Sc2InTe (space group R3m)
functional: MACE-MPA-0 (machine-learned potential)
average volume per atom: 25.4 Å^3/atom

AuMgCuZn (space group No. 216)
functional: WC
average volume per atom: 14.8 Å^3/atom

Sr5Sn2As6 (space group No. 55)
functional: r²SCAN+rVV10
average volume per atom: 28.8 Å^3/atom
experimental value: volume 28.80 Å³/atom (150 K, diffraction)

Ge3SeS5 (space group No. 156)
functional: r²SCAN+D3(BJ)
average volume per atom: 20.2 Å^3/atom

In2Sn2IBr5 (space group No. 8)
functional: HSE06
average volume per atom: 39.3 Å^3/atom

Bi2MgTe4 (space group No. 227)
functional: r²SCAN+rVV10
average volume per atom: 36.1 Å^3/atom

BaFeH2P3O11 (space group P1)
functional: r²SCAN+U
average volume per atom: 11.8 Å^3/atom

RbMoSeO6 (space group No. 149)
functional: PET-OMat-S (machine-learned potential)
average volume per atom: 16.4 Å^3/atom